Computed values

At the r2SCAN+rVV10 level, ordered Sr0.5Ca0.5Y2S4 in R3m shows a shear modulus of elasticity of 15.3 GPa, a tensile modulus of 42.3 GPa, a Poisson coefficient of 0.39, a calculated density of 3.21 g/cm^3, a K of 61.6 GPa and a universal anisotropy factor AU of 1.4.
According to DFT (r2SCAN), Y4PdS3 in Cmmm has a shear modulus of elasticity of 45.4 GPa, a tensile modulus of 116 GPa, a Poisson coefficient of 0.28, a calculated density of 5.27 g/cm^3, a K of 87.1 GPa and a universal anisotropy factor AU of 0.75.
At the DFT (r2SCAN) level, TiCr3Ga2C2 in P3m1 shows a shear modulus of elasticity of 99.0 GPa, a tensile modulus of 240 GPa, a Poisson coefficient of 0.21, a calculated density of 6.19 g/cm^3, a K of 137 GPa and a universal anisotropy factor AU of 0.02.
According to DFT (r2SCAN), Cu2BeSiTe4 in I-42m has a shear modulus of elasticity of 32 GPa and a tensile modulus of 80 GPa.
At the DFT (r2SCAN) level, Sc3RhSi3 in C2/m shows a shear modulus of elasticity of 77.0 GPa, a tensile modulus of 191 GPa, a Poisson coefficient of 0.24, a calculated density of 4.40 g/cm^3, a K of 122 GPa and a universal anisotropy factor AU of 0.13.
According to r2SCAN+rVV10, Li8In3 in R-3m has a shear modulus of elasticity of 17 GPa and a tensile modulus of 42 GPa.
According to DFT (r2SCAN), ErAs in Fm-3m has a shear modulus of elasticity of 62 GPa and a tensile modulus of 149 GPa.
According to DFT (r2SCAN), Sr2Bi2O7 in Imma has a shear modulus of elasticity of 65.0 GPa, a tensile modulus of 165 GPa, a Poisson coefficient of 0.27, a calculated density of 7.03 g/cm^3, a K of 117 GPa and a universal anisotropy factor AU of 0.16.
According to r2SCAN+U, NiTaO4 in I41md has a shear modulus of elasticity of 91 GPa and a tensile modulus of 235 GPa.
At the r2SCAN+rVV10 level, ordered InSb0.125As0.875 in F-43m shows a shear modulus of elasticity of 27 GPa and a tensile modulus of 71 GPa.
At the r2SCAN+rVV10 level, ordered Mg0.5Hg0.25Cd0.25Te in R3m shows a shear modulus of elasticity of 13 GPa and a tensile modulus of 36 GPa.
According to DFT (r2SCAN), dolomite-type MgSn(BO3)2 has a shear modulus of elasticity of 91 GPa and a tensile modulus of 228 GPa.
At the DFT (r2SCAN) level, Mg2ZnWN4 in I-42m shows a shear modulus of elasticity of 66.2 GPa, a tensile modulus of 172 GPa, a Poisson coefficient of 0.30, a calculated density of 5.82 g/cm^3, a K of 141 GPa and a universal anisotropy factor AU of 0.62.
According to DFT (r2SCAN), Sr8Ga3N8 in C2/m has a shear modulus of elasticity of 35.4 GPa, a tensile modulus of 88.7 GPa, a Poisson coefficient of 0.25, a calculated density of 4.58 g/cm^3, a K of 57.6 GPa and a universal anisotropy factor AU of 0.29.
At the r2SCAN+U level, Bi6Fe4O15 in P1 shows a shear modulus of elasticity of 27 GPa and a tensile modulus of 70 GPa.
At the DFT (r2SCAN) level, LaPdAg2 in Cmcm shows a shear modulus of elasticity of 22.6 GPa, a tensile modulus of 62.4 GPa, a Poisson coefficient of 0.38, a calculated density of 8.87 g/cm^3, a K of 86.0 GPa and a universal anisotropy factor AU of 1.1.
At the DFT (r2SCAN) level, CoMnCr2Se6 in R3 shows a shear modulus of elasticity of 36.8 GPa, a tensile modulus of 96.2 GPa, a Poisson coefficient of 0.31, a calculated density of 5.92 g/cm^3, a K of 82.1 GPa and a universal anisotropy factor AU of 0.21.
According to r2SCAN+D4, ScGeTe4 in P-1 has a shear modulus of elasticity of 8 GPa and a tensile modulus of 22 GPa.
According to DFT (r2SCAN), Y2Ni2Si in C2/c has a shear modulus of elasticity of 38.3 GPa, a tensile modulus of 102 GPa, a Poisson coefficient of 0.34, a calculated density of 6.05 g/cm^3, a K of 104 GPa and a universal anisotropy factor AU of 0.46.
According to r2SCAN+rVV10, La3OsSbSiO2Br in P4/nmm has a shear modulus of elasticity of 36 GPa and a tensile modulus of 93 GPa.
At the DFT (r2SCAN) level, CsV2OS2 in P4/mmm shows a shear modulus of elasticity of 41.9 GPa, a tensile modulus of 102 GPa, a Poisson coefficient of 0.22, a calculated density of 4.38 g/cm^3, a K of 50.6 GPa and a universal anisotropy factor AU of 1.7.
At the r2SCAN+rVV10 level, ZrTe4 in P4/mcc shows a shear modulus of elasticity of 24.5 GPa, a tensile modulus of 58.2 GPa, a Poisson coefficient of 0.19, a calculated density of 6.34 g/cm^3, a K of 30.4 GPa and a universal anisotropy factor AU of 0.62.
According to DFT (r2SCAN), Hf10Ga6C in P-31m has a shear modulus of elasticity of 83.1 GPa, a tensile modulus of 207 GPa, a Poisson coefficient of 0.24, a calculated density of 11.8 g/cm^3, a K of 133 GPa and a universal anisotropy factor AU of 0.15.
According to r2SCAN+rVV10, CsPrZnTe3 in Cmcm has a shear modulus of elasticity of 11.8 GPa, a tensile modulus of 29.9 GPa, a Poisson coefficient of 0.26, a calculated density of 5.33 g/cm^3, a K of 19.6 GPa and a universal anisotropy factor AU of 2.7. In the lab, it shows a density of 5.379 g/cm³ (orthorhombic, 153 K, calculated from X-ray cell).
At the DFT (r2SCAN) level, ScHf3Pd4 in Pm shows a shear modulus of elasticity of 30.8 GPa, a tensile modulus of 86.3 GPa, a Poisson coefficient of 0.40, a calculated density of 11.2 g/cm^3, a K of 139 GPa and a universal anisotropy factor AU of 1.6.
According to r2SCAN+rVV10, C16H22O14P4Pr2 in P-1 has a shear modulus of elasticity of 16.1 GPa, a tensile modulus of 41.9 GPa, a Poisson coefficient of 0.30, a calculated density of 2.44 g/cm^3, a K of 32.3 GPa and a universal anisotropy factor AU of 1.1.
According to DFT (r2SCAN), Ti2Ta5 in I4/mmm has a shear modulus of elasticity of 50.3 GPa, a tensile modulus of 137 GPa, a Poisson coefficient of 0.36, a calculated density of 13.2 g/cm^3, a K of 162 GPa and a universal anisotropy factor AU of 0.13.
According to DFT (r2SCAN), Nb2O5 in P4/n has a shear modulus of elasticity of 39 GPa and a tensile modulus of 86 GPa. As measured, Nb2O5 (P2/m) has a shear modulus of 58.5 GPa (polycrystal, 295 K, sonic resonance). As measured, Nb2O5 (phase not stated) has a Young's modulus of 150 GPa (ceramic, 293 K, hot pressed, approximate).
At the r2SCAN+rVV10 level, La6AlSe5 in C2/m shows a shear modulus of elasticity of 35.6 GPa, a tensile modulus of 90.7 GPa, a Poisson coefficient of 0.27, a calculated density of 5.98 g/cm^3, a K of 67.1 GPa and a universal anisotropy factor AU of 2.1.
According to DFT (r2SCAN), Zr4AuC3 in P63/mmc has a shear modulus of elasticity of 87.6 GPa, a tensile modulus of 226 GPa, a Poisson coefficient of 0.29, a calculated density of 8.25 g/cm^3, a K of 180 GPa and a universal anisotropy factor AU of 0.45.
According to r2SCAN+rVV10, Cs3PaTe4 in Cmmm has a shear modulus of elasticity of 9.8 GPa, a tensile modulus of 25.1 GPa, a Poisson coefficient of 0.29, a calculated density of 5.09 g/cm^3, a K of 19.2 GPa and a universal anisotropy factor AU of 1.0.
At the r2SCAN+U level, Bi2NiO6 in P-31m shows a shear modulus of elasticity of 52 GPa and a tensile modulus of 138 GPa.